{"compound": "CuMn2GeS4", "space_group": "I-42m", "method": "DFT (r2SCAN)", "energy above hull (E_hull) [meV atom⁻¹]": 105, "E_coh per atom [eV atom⁻¹]": 3.91, "DOS(EF) [per eV per atom]": 0.04, "band value of the electronic specific heat coefficient [mJ/(mol K²)]": 0.80, "crystal density [g cm⁻³]": 3.76}
{"compound": "Rb2Pt3PuO12", "space_group": "R-3m", "method": "DFT (r2SCAN)", "energy above hull (E_hull) [meV atom⁻¹]": 61, "E_coh per atom [eV atom⁻¹]": 4.33, "DOS(EF) [per eV per atom]": 0.09, "band value of the electronic specific heat coefficient [mJ/(mol K²)]": 3.6, "crystal density [g cm⁻³]": 7.32, "ΔHf (incl. SOC) [eV atom⁻¹]": -1.280}
{"compound": "Ba₂AuP", "space_group": "Fm3̄m, cubic", "method": "r2SCAN+rVV10", "isochoric heat capacity CV at T = 50 K [J/(mol K)]": 60.0, "isochoric heat capacity CV at T = 100 K [J/(mol K)]": 84.4, "isochoric heat capacity CV at T = 200 K [J/(mol K)]": 95.2, "isochoric heat capacity CV at T = 298 K [J/(mol K)]": 97.6, "isochoric heat capacity CV at T = 600 K [J/(mol K)]": 99.2, "isochoric heat capacity CV at T = 1000 K [J/(mol K)]": 99.6}
{"compound": "Ni₅Pt₂Si₃", "space_group": "Cmc2₁, orthorhombic", "method": "DFT (r2SCAN)", "energy above hull (E_hull) [meV atom⁻¹]": 84, "E_coh per atom [eV atom⁻¹]": 5.35, "DOS(EF) [per eV per atom]": 0.51, "band value of the electronic specific heat coefficient [mJ/(mol K²)]": 12.0, "crystal density [g cm⁻³]": 10.55, "ΔHf (incl. SOC) [eV atom⁻¹]": -0.474}
{"compound": "TiAg3", "space_group": "Fm-3m", "method": "PBEsol+DMFT", "linear specific heat coefficient γ [mJ/(mol K²)]": 12.308}
{"compound": "W2CoAg", "space_group": "Pmm2", "method": "PBEsol+DMFT", "linear specific heat coefficient γ [mJ/(mol K²)]": 10.216}
{"compound": "Sc3NiRu2", "space_group": "Cmmm", "method": "DFT (r2SCAN)", "energy above hull (E_hull) [meV atom⁻¹]": 0.0, "E_coh per atom [eV atom⁻¹]": 5.48, "DOS(EF) [per eV per atom]": 0.44, "band value of the electronic specific heat coefficient [mJ/(mol K²)]": 6.24, "crystal density [g cm⁻³]": 6.83}
{"compound": "Pd₄GeP", "space_group": "Pnma, orthorhombic", "method": "DFT (r2SCAN)", "energy above hull (E_hull) [meV atom⁻¹]": 29, "E_coh per atom [eV atom⁻¹]": 4.43, "DOS(EF) [per eV per atom]": 0.29, "band value of the electronic specific heat coefficient [mJ/(mol K²)]": 4.08, "crystal density [g cm⁻³]": 10.01}
{"compound": "MnFeIrAl", "space_group": "F4̄3m, cubic", "method": "DFT (r2SCAN)", "energy above hull (E_hull) [meV atom⁻¹]": 87, "E_coh per atom [eV atom⁻¹]": 5.10, "DOS(EF) [per eV per atom]": 0.43, "band value of the electronic specific heat coefficient [mJ/(mol K²)]": 4.08, "crystal density [g cm⁻³]": 10.4, "ΔHf (incl. SOC) [eV atom⁻¹]": -0.444}
{"compound": "NiAs-type titanium monosulfide (TiS)", "method": "PBEsol+DMFT", "linear specific heat coefficient γ [mJ/(mol K²)]": 4.672}
{"compound": "ZrRuZn2", "space_group": "P4/mmm", "system": "on the lattice of ZrRuAu2", "method": "PBEsol+DMFT", "linear specific heat coefficient γ [mJ/(mol K²)]": 6.848}
{"compound": "a-Hf₀.₇Ta₀.₁₆Si₀.₁₄O₂.₀₈", "method": "r2SCAN+rVV10", "remark": "a learned potential made the glass", "lattice vibrational entropy at room temperature [k_B per atom]": 2.30, "E_ZPE [meV atom⁻¹]": 73.8}
{"compound": "Y₃PdO", "space_group": "Cmcm, orthorhombic", "method": "r2SCAN, harmonic", "ω_upper/ω_lower of the lowest phonon gap (r2SCAN, 1 if none)": 1, "r2SCAN zero-point vibrational energy [meV atom⁻¹]": 28.3, "vibrational entropy S_vib at 298 K (r2SCAN) [J/(mol K)]": 181.0}
{"compound": "Ba₂CuMgNi₂F₁₄", "space_group": "P1̄, triclinic", "method": "r2SCAN+U", "energy above hull (E_hull) [meV atom⁻¹]": 37, "DOS(EF) [per eV per atom]": 0.19, "band value of the electronic specific heat coefficient [mJ/(mol K²)]": 9.2, "crystal density [g cm⁻³]": 4.91}
{"compound": "VFe₂Pt₂", "space_group": "C2/m, monoclinic", "system": "[010] axis strained uniaxially by +2%", "method": "PBEsol+DMFT", "linear specific heat coefficient γ [mJ/(mol K²)]": 53.20}
{"compound": "ScPt2Ag", "space_group": "P4/mmm", "method": "DFT (r2SCAN)", "energy above hull (E_hull) [meV atom⁻¹]": 45, "E_coh per atom [eV atom⁻¹]": 5.43, "DOS(EF) [per eV per atom]": 0.17, "band value of the electronic specific heat coefficient [mJ/(mol K²)]": 1.56, "crystal density [g cm⁻³]": 13.83, "ΔHf (incl. SOC) [eV atom⁻¹]": -0.841}
{"compound": "Ta6Nb", "space_group": "C2/m", "system": "(100) surface, 5.1 Å film", "method": "PBEsol+DMFT", "linear specific heat coefficient γ [mJ/(mol K²)]": 17.899}
{"compound": "Ba₂CoAgN", "space_group": "P4/mmm, tetragonal", "method": "PBEsol+DMFT", "linear specific heat coefficient γ [mJ/(mol K²)]": 26.035}
{"compound": "La₄BiCl₅", "space_group": "C2/m, monoclinic", "method": "r2SCAN+rVV10", "energy above hull (E_hull) [meV atom⁻¹]": 138, "E_coh per atom [eV atom⁻¹]": 4.68, "DOS(EF) [per eV per atom]": 0.43, "band value of the electronic specific heat coefficient [mJ/(mol K²)]": 10.2, "crystal density [g cm⁻³]": 5.11, "ΔHf (incl. SOC) [eV atom⁻¹]": -2.072}
{"compound": "SrRhZn", "space_group": "P4/nmm, tetragonal", "method": "DFT (r2SCAN)", "energy above hull (E_hull) [meV atom⁻¹]": 11, "E_coh per atom [eV atom⁻¹]": 3.31, "DOS(EF) [per eV per atom]": 0.37, "band value of the electronic specific heat coefficient [mJ/(mol K²)]": 2.61, "crystal density [g cm⁻³]": 6.00}
{"compound": "NaC₂O₂", "space_group": "P2₁/c, monoclinic", "method": "DFT (r2SCAN)", "isochoric heat capacity CV at T = 50 K [J/(mol K)]": 15.5, "isochoric heat capacity CV at T = 100 K [J/(mol K)]": 39.0, "isochoric heat capacity CV at T = 200 K [J/(mol K)]": 63.0, "isochoric heat capacity CV at T = 298 K [J/(mol K)]": 77.0, "isochoric heat capacity CV at T = 600 K [J/(mol K)]": 101.0, "isochoric heat capacity CV at T = 1000 K [J/(mol K)]": 113.5}
{"compound": "Sc₃Ag₂In", "space_group": "P4/mmm, tetragonal", "method": "DFT (r2SCAN)", "energy above hull (E_hull) [meV atom⁻¹]": 19, "E_coh per atom [eV atom⁻¹]": 3.74, "DOS(EF) [per eV per atom]": 0.71, "band value of the electronic specific heat coefficient [mJ/(mol K²)]": 10.02, "crystal density [g cm⁻³]": 6.20}
{"compound": "TiGeSi", "space_group": "Imm2", "method": "PBEsol+DMFT", "linear specific heat coefficient γ [mJ/(mol K²)]": 3.855}
{"compound": "BaSr₃Mg₈", "space_group": "R3m, rhombohedral", "method": "DFT (r2SCAN)", "energy above hull (E_hull) [meV atom⁻¹]": 7, "E_coh per atom [eV atom⁻¹]": 1.86, "DOS(EF) [per eV per atom]": 0.82, "band value of the electronic specific heat coefficient [mJ/(mol K²)]": 23.2, "crystal density [g cm⁻³]": 2.56}
{"compound": "Sr₂ZnGa₅", "space_group": "Cmcm, orthorhombic", "method": "DFT (r2SCAN)", "energy above hull (E_hull) [meV atom⁻¹]": 71, "E_coh per atom [eV atom⁻¹]": 2.84, "DOS(EF) [per eV per atom]": 0.29, "band value of the electronic specific heat coefficient [mJ/(mol K²)]": 5.36, "crystal density [g cm⁻³]": 5.39}
{"compound": "alpha-cristobalite germanium dioxide (GeO2)", "space_group": "P4₁2₁2, tetragonal", "method": "DFT (r2SCAN)", "phonon contribution to the entropy (T = 50 K) [J/(mol K)]": 5.7, "phonon contribution to the entropy (T = 100 K) [J/(mol K)]": 16.8, "phonon contribution to the entropy (T = 200 K) [J/(mol K)]": 39.0, "phonon contribution to the entropy (T = 298 K) [J/(mol K)]": 57.6, "phonon contribution to the entropy (T = 600 K) [J/(mol K)]": 99.9, "phonon contribution to the entropy (T = 1000 K) [J/(mol K)]": 135.3, "expt.": "GeO2 (P42/mnm): standard entropy = 39.69 J/(mol K) (298.15 K, evaluated compilation)"}
{"compound": "La₅In₂Sn₂", "space_group": "Cmce, orthorhombic", "method": "DFT (r2SCAN)", "energy above hull (E_hull) [meV atom⁻¹]": 73, "E_coh per atom [eV atom⁻¹]": 4.15, "DOS(EF) [per eV per atom]": 0.90, "band value of the electronic specific heat coefficient [mJ/(mol K²)]": 18.99, "crystal density [g cm⁻³]": 6.33, "ΔHf (incl. SOC) [eV atom⁻¹]": -0.718}
{"compound": "CaNi₂In₂", "space_group": "C2/m, monoclinic", "method": "PBEsol+DMFT", "linear specific heat coefficient γ [mJ/(mol K²)]": 8.825}
{"compound": "a-Hf₀.₅₇La₀.₂₃Sr₀.₁₁Si₀.₀₉O₁.₇₇₅", "method": "r2SCAN+rVV10", "remark": "a learned potential made the glass", "lattice vibrational entropy at room temperature [k_B per atom]": 2.63, "E_ZPE [meV atom⁻¹]": 65.0}
{"compound": "In₄PAs₃", "space_group": "P4̄m2, tetragonal", "method": "PET-OMAD-S (machine-learned potential)", "min. optical phonon freq. at Γ (imag. as negative) [cm^-1]": 46.50, "linear CTE α_avg (300 K) [10⁻⁶/K]": 4.961, "Gruneisen gamma at room temperature": 0.582, "molar heat capacity at constant pressure and 300 K [J/(mol K)]": 188.72, "298.15 K entropy [J/(mol K)]": 300.08}
{"compound": "Ca₂NiSi₂", "space_group": "C2/m, monoclinic", "method": "DFT (r2SCAN)", "energy above hull (E_hull) [meV atom⁻¹]": 62, "E_coh per atom [eV atom⁻¹]": 4.18, "DOS(EF) [per eV per atom]": 0.52, "band value of the electronic specific heat coefficient [mJ/(mol K²)]": 6.15, "crystal density [g cm⁻³]": 3.22}
{"compound": "Ca₃Rh₄Si₄", "space_group": "I4̄3m, cubic", "method": "DFT (r2SCAN)", "energy above hull (E_hull) [meV atom⁻¹]": 13, "E_coh per atom [eV atom⁻¹]": 5.20, "DOS(EF) [per eV per atom]": 0.36, "band value of the electronic specific heat coefficient [mJ/(mol K²)]": 9.3, "crystal density [g cm⁻³]": 5.27}